First-principles data

| Compound | Symmetry | System | experiment | Theory | Remark | Result |
|---|---|---|---|---|---|---|
| Ac4Ti3O12 | R-3 | - | - | r2SCAN meta-GGA | - | E_f -3.65 eV/atom |
| CsRb4CuO2Se | P4/mmm | - | - | r2SCAN+rVV10 | - | zz component of the Cs electric-field-gradient tensor in its principal axis system -15.4 ×10²¹ V/m²; EFG asymmetry parameter η at the Cs site 0.00; abs(C_Q) for Cs 1.28 MHz; frequency of the uppermost Cs NQR line 0.274 MHz; zz component of the Rb electric-field-gradient tensor in its principal axis system -12.1 ×10²¹ V/m²; EFG asymmetry parameter η at the Rb site 0.10 |
| Ag2OsCl4F2 | C2/m | - | - | r2SCAN+rVV10 | - | Os–F nearest-neighbor distance 1.90 Å; Os–Cl nearest-neighbor distance 2.33 Å; Ag–Cl nearest-neighbor distance 2.43 Å |
| Ra2HfSe2S2 | I4/mmm | - | - | r2SCAN+rVV10 | - | zz component of the Se electric-field-gradient tensor in its principal axis system 2.59 ×10²¹ V/m²; EFG asymmetry parameter η at the Se site 0.00; zz component of the S electric-field-gradient tensor in its principal axis system 1.67 ×10²¹ V/m²; EFG asymmetry parameter η at the S site 0.43; abs(C_Q) for S 2.81 MHz; frequency of the uppermost S NQR line 1.44 MHz |
| Zr2Cu3 | P4/nmm | - | - | r2SCAN meta-GGA | - | elastic modulus c11 167 GPa; elastic modulus c12 102 GPa; elastic modulus c13 111 GPa; elastic modulus c33 190 GPa; elastic modulus c44 57.3 GPa; elastic modulus c66 77.1 GPa |
| ordered Hf0.5Zr0.5O2 | Pc | yttrium atom occupying a zirconium lattice site (Y_Zr), ordered alloy structure | - | HSE06 hybrid DFT | the host may rearrange around Y_Zr(+1) | (0/1+) thermodynamic transition level above the valence band edge 0.42 eV; donor ionization energy (0/1+) 5.16 eV |
| C12H38B4N2O6 | P-1 | - | - | r2SCAN+rVV10 | - | zz component of the N electric-field-gradient tensor in its principal axis system -4.03 ×10²¹ V/m²; EFG asymmetry parameter η at the N site 0.19; abs(C_Q) for N 1.99 MHz; frequency of the uppermost N NQR line 1.59 MHz |
| V12MoGe3 | Pmmm | - | - | r2SCAN meta-GGA | - | ρ × λ (worst axis) 19.5 ×10⁻¹⁶ Ω m² |
| Hf2V2C3 | C2/m | neutral C vacancy | - | r2SCAN with the RPA's correction | - | C vacancy formation energy with RPA correction 2.16 eV |
| RuSb2(010) on As2SO6(001) | - | - | - | r2SCAN+rVV10 | - | W_sep 0.225 J/m2; shortest film–substrate distance 3.16 Å; interface dipole (ID) -0.0674 eV |
| K4Tl3ScO8 | R-3m | - | - | HSE06 hybrid DFT | - | computed band gap including spin-orbit coupling 2.25 eV |
| Hf2CuAgGe4 | P-4m2 | - | - | GAM | doubtful: it includes the strain energy of another functional's geometry | excess enthalpy over a mechanical mixture of P4/nmm HfCuGe2 and P4/nmm HfAgGe2 18.97 meV/atom |
| CuAu-ordered CuInS2 | P-4m2 | nitrogen atom occupying a sulfur lattice site (N_S), defect formation energy minimized over growth conditions | - | r2SCAN with HSE06 band edges | - | formation energy in the +1 charge state with the Fermi level at the valence band maximum 3.63 eV; formation energy in the 0 charge state with the Fermi level at the valence band maximum 2.98 eV; formation energy in the -1 charge state with the Fermi level at the valence band maximum 3.16 eV |
| RuAs3O9 | P-1 | - | - | r2SCAN meta-GGA | - | elastic modulus c44 37.6 GPa; elastic modulus c55 34.9 GPa; elastic modulus c66 13.0 GPa; elastic modulus c14 -12.7 GPa; elastic modulus c15 -8.2 GPa; elastic modulus c16 -2.2 GPa |
| Au2ZnSnTe4 | I-4 | - | - | HSE06 hybrid DFT | - | mean atomic volume 31.4 Å³/atom |
| CaLa2Ta2N6 | I4/mmm | - | - | r2SCAN meta-GGA | - | Ta–N nearest-neighbor distance 1.92 Å; La–N nearest-neighbor distance 2.50 Å; Ca–N nearest-neighbor distance 2.62 Å |
| C10H12Cl2N2 | P21/c | - | - | r2SCAN+rVV10 | - | hole eff. mass (b direction) 1.4 m0; hole effective mass along the a axis 40 m0 |
| NbO1.52N0.65/4H-SiC interface | - | - | - | r2SCAN with hybrid band edges | a learned potential made the glass | valence-band edge of the semiconductor above that of the insulator 1.042 eV |
| La3Cu3Sb4 | I-43d | at 4 GPa | - | HSE06 hybrid DFT | - | computed band gap 0.49 eV |
| HfSiO4/crystalline Zr interface, interfacial oxygen 7 nm⁻² | - | - | - | r2SCAN meta-GGA | a learned potential made the glass | work function Φ of the detached electrode 3.534 eV; work of adhesion W_ad for rigid separation 1.882 J/m2 |
| PbF2 | P4/nmm | - | PbF2 (Fm-3m): volume = 18.02 Å³/atom (diffraction) | PET-OMAD-S (machine-learned potential) | - | mean atomic volume 15.4 Å³/atom |
| BaBe(PO4)F | Cc | - | - | r2SCAN meta-GGA | - | dE_g/dP 94.0 meV/GPa; computed ∂E_g/∂(ln V) -7.37 eV; computed slope of the minimum direct gap vs. ln(V/V_0) -7.61 eV; K 78.4 GPa |
| Mg3Al3N5 | P21/c | - | - | HSE06 hybrid DFT | - | mean atomic volume 11.2 Å³/atom |
| SrMgAs2O7 | P21/c | - | - | a hybrid's calculation of manganese's light (HSE06 ΔSCF on r2SCAN+U's structure, scaled to measurement) | - | Mn²⁺ emission energy 1.762 eV |
| SrAg4F12 | Im-3m | - | - | r2SCAN meta-GGA | - | zz component of the Ag electric-field-gradient tensor in its principal axis system 0.99 ×10²¹ V/m²; EFG asymmetry parameter η at the Ag site 0.00; zz component of the Sr electric-field-gradient tensor in its principal axis system 0.00 ×10²¹ V/m²; zz component of the F electric-field-gradient tensor in its principal axis system 20.9 ×10²¹ V/m²; EFG asymmetry parameter η at the F site 0.17 |
| FeCo4Ga | C2/m | - | - | r2SCAN meta-GGA | - | elastic modulus c11 285 GPa; elastic modulus c12 155 GPa; elastic modulus c13 122 GPa; elastic modulus c22 250 GPa; elastic modulus c23 150 GPa; elastic modulus c33 249 GPa |
| BaCu2O2 | I41/amd | - | - | HSE06 hybrid DFT | - | computed band gap 2.60 eV |
| Rb2MoO3(SeO3) | Pnma | - | volume = 17.39 Å³/atom (diffraction) | r2SCAN meta-GGA | - | mean atomic volume 17.5 Å³/atom |
| Cu3TaSe2S2 | Cmm2 | at 300 K | - | r2SCAN meta-GGA | - | lattice contribution to the thermal conductivity along a within one grain of size 100 nm 3.0 W m⁻¹ K⁻¹; b-axis lattice thermal conductivity of a single 100 nm grain 2.9 W m⁻¹ K⁻¹; lattice thermal conductivity along the c axis within a single 100 nm grain 2.8 W m⁻¹ K⁻¹ |
| AgIr4S8 | C2/m | - | - | r2SCAN meta-GGA | - | optical reflectivity R at 450 nm 40 %; optical reflectivity R at 550 nm 35 %; optical reflectivity R at 633 nm 36 %; optical reflectivity R at 650 nm 36 % |
| Nb3Mo3CuAl | Pmm2 | - | - | GGA-PBEsol | - | bulk modulus B 208 GPa |
| La6Au2In | Immm | - | - | r2SCAN meta-GGA | - | number of electrons in occupied 5d states per La atom 2.2; occupied La 5d band centre relative to E_F -1.39 eV; number of electrons in occupied 4f states per La atom 0.1; occupied La 4f band centre relative to E_F -1.31 eV; number of electrons in occupied 5d states per Au atom 9.5; occupied Au 5d band centre relative to E_F -5.13 eV |